Simulation summary

Calculations on electrons in CaAg2SnS4 (space group I-42m) with r2SCAN + SOC yield a peak relaxation-time-normalized power factor at 300 K of 2.0 ×10¹⁰ W/(m K² s), a peak relaxation-time-normalized power factor at 600 K of 5.4 ×10¹⁰ W/(m K² s) and a peak relaxation-time-normalized power factor at 900 K of 9.4 ×10¹⁰ W/(m K² s).

When MnAlGe (P4/nmm) is measured, the saturation moment per atom is 0.567 μB (Cu2Sb type, spontaneous moment). Calculations on Cu2Sb-type MnAlGe (space group P4/nmm) with r2SCAN meta-GGA yield a net magnetic moment μ of 0.78 μ_B/atom.

Calculations on hole-type charge carriers in beta-NaAlO₂ with HSE06 + SOC yield a 600 K Seebeck coefficient when doped to 1e+18 carriers per cubic centimeter of 830 μV K⁻¹, a 600 K Seebeck coefficient when doped to 1e+19 carriers per cubic centimeter of 631 μV K⁻¹, a 600 K Seebeck coefficient when doped to 1e+20 carriers per cubic centimeter of 433 μV K⁻¹ and a 600 K Seebeck coefficient when doped to 1e+21 carriers per cubic centimeter of 235 μV K⁻¹.

Calculations on electrons in BiSb3Te6 (space group R3m) with r2SCAN + SOC (remark: The undoped crystal's own electrons and holes change the coefficient by 10 μV/K or more up to 10¹⁹ per cm³ at 300 K, up to 10¹⁹ at 600 K and up to 10²⁰ at 900 K, and the second set's often at heavier doping and lower temperature too. Those values, of which some even have their sign reversed, hang on the gap, and on giving electrons and holes the same relaxation time. r2SCAN usually makes a gap too narrow. HSE06 gives these bands a gap of 0.13 eV) yield a 300 K Seebeck coefficient when doped to 1e+18 carriers per cubic centimeter of 72 μV K⁻¹, a 300 K Seebeck coefficient when doped to 1e+19 carriers per cubic centimeter of -164 μV K⁻¹ and a 300 K Seebeck coefficient when doped to 1e+20 carriers per cubic centimeter of -59 μV K⁻¹.

With r2SCAN+D3(BJ)-ATM, we obtain for ordered SnS₁.₂Se₀.₈ (space group C2/m) (remark: doubtful: it includes the strain energy of another functional's geometry) a ΔEf of -0.52 eV per atom.

With r2SCAN meta-GGA, we obtain for NaScP₂S₆ (space group Fdd2) (at 300 K) a κph of 1.2 W/mK, an isotopically pure κph of 1.2 W/mK, a lattice thermal conductivity at a crystallite size of 100 nm of 0.95 W/mK, a phononic thermal diffusivity of 0.84 mm²/s, a CV/V of 1.39 MJ/(m³ K) and a heat-capacity-weighted anharmonic linewidth (% of frequency) of 3.0.

With r2SCAN+rVV10, we obtain for Ba2GaSiP (space group P21/m) a convex hull distance ΔE_hull of 96 meV/atom, a cohesive energy of 3.95 eV per atom and a ρ of 4.23 g/cc.

With HSE06 hybrid DFT, we obtain for V₅O₉ (space group P1) a largest magnitude of the magnetisation integrated over one V-centred atomic sphere of 1.46 μ_B.

With PBEsol+DMFT, we obtain for HfNbTaTiC₄ (space group P-1) (-2.4% biaxial strain in the (100) plane) a maximum PM-phase persistent d-shell moment of 0.070 μ_B, a largest instantaneous d-electron local moment of 1.650 μ_B and a quasiparticle mass enhancement of 1.034.

With r2SCAN+U+rVV10, we obtain for HgFe2Cl6 (space group P21/c) an occupation n_5d per Hg atom of 9.9, an occupied Hg 5d band centre relative to the VBM of -5.83 eV, an occupation n_3d per Fe atom of 6.0, an occupied Fe 3d band centre relative to the VBM of -4.85 eV, an occupation n_3p per Cl atom of 5.6 and an occupied Cl 3p band centre relative to the VBM of -2.53 eV.

With HSE06 hybrid DFT, we obtain for Sn6SiGe3 (space group Imm2) (at 0.5 GPa) a DOS within ~0.2 eV of EF of 0.033 states/eV per atom.

With r2SCAN meta-GGA, we obtain for the CuBS₂ (103) surface (space group I-42d) (Cu-terminated, with S beneath, from the bulk band edges) an E_vac − E_VBM of 5.34 eV.

Calculations on a nanosheet of LuOBr (space group R-3m) (2 layers) with r2SCAN+D3(BJ) yield a cleavage energy Ecl of 0.26 J m-2.

With r2SCAN meta-GGA, we obtain for Gd₄Au₂O₉ (space group Pbcn) an occupation n_5d per Gd atom of 1.2, an occupied Gd 5d band centre relative to the VBM of -2.63 eV, an occupation n_4f per Gd atom of 7.1, an occupied Gd 4f band centre relative to the VBM of -2.41 eV, an occupation n_5d per Au atom of 8.8 and an occupied Au 5d band centre relative to the VBM of -3.91 eV.

Calculations on a film of orthorhombic Cu₃Sn(100) on rhombohedral LaAlO₃(0001) with r2SCAN+rVV10 with HSE06 band edges (remark: this method failed a lab check: a barrier's change between two metals on one substrate) yield a Schottky barrier to the conduction band of 1.27 eV and a Schottky barrier to the valence band of 3.98 eV.

With GGA-PBEsol, we obtain for Ag₄CdHgSn₂S₄Se₄ (space group P1) a calculated band gap Eg of 0.00 eV.

Calculations on a zinc antisite on the beryllium site (Zn_{Be}) in Zn₃BeTe₄ (space group P-43m) (in the growth that favours it most) with r2SCAN+rVV10 with HSE06 band edges yield a charge-state 0 formation energy (EF at the VB maximum) of -0.08 eV.

With r2SCAN meta-GGA, we obtain for Sr₂TcO₃N (space group Cmcm) a net magnetic moment μ of 0.00 μ_B/atom.

Calculations on γ-InSe (space group R3m) (at 600 K) with r2SCAN+rVV10 yield a median mean free path of heat-carrying phonons of 34 nm, a median speed of heat-carrying phonons of 1.6 km/s and a median τph (heat carriers) of 19 ps.

Calculations on chalcopyrite MgSnAs₂ with HSE06 hybrid DFT yield a calculated minimum vertical gap between the valence and conduction bands of 1.24 eV and a calculated SOC-corrected band gap of 1.16 eV.

With MACE-MPA-0 (machine-learned potential), we obtain for TiTaP (space group Pmmn) (remark: doubtful: it relaxed to a cell whose proportions differ from the given one's by over 8%) a ΔEf of -0.75 eV per atom.

Experiment gives unstrained NiWO4 (wolframite, monoclinic P2/c) a highest zone-centre phonon of 890 cm⁻¹ (powder, Raman spectroscopy). Calculations on monoclinic NiWO₄ (-2% biaxial strain in the (001) plane) with r2SCAN meta-GGA (remark: not the ground state; without LO-TO splitting) yield a highest Γ-point phonon frequency of 891 cm-1.

With r2SCAN with HSE06 band edges, we obtain for Zn vacancy in SrZn2(AsO4)2 (space group P21/c) (site 4e at 0.43 0.07 0.72) (remark: further charges may be stable) an E(2+/0) - E_VBM of 1.18 eV, an E_CBM - E(2+/0) of 3.90 eV, an E(-/2-) - E_VBM of 2.67 eV and an E_CBM - E(-/2-) of 2.41 eV.

Calculations on Nb on Mo's site in ZnMoTeO6 (space group P21212) with HSE06 hybrid DFT yield an E(+/-) - E_VBM of 1.57 eV and an E_CBM - E(+/-) of 2.56 eV.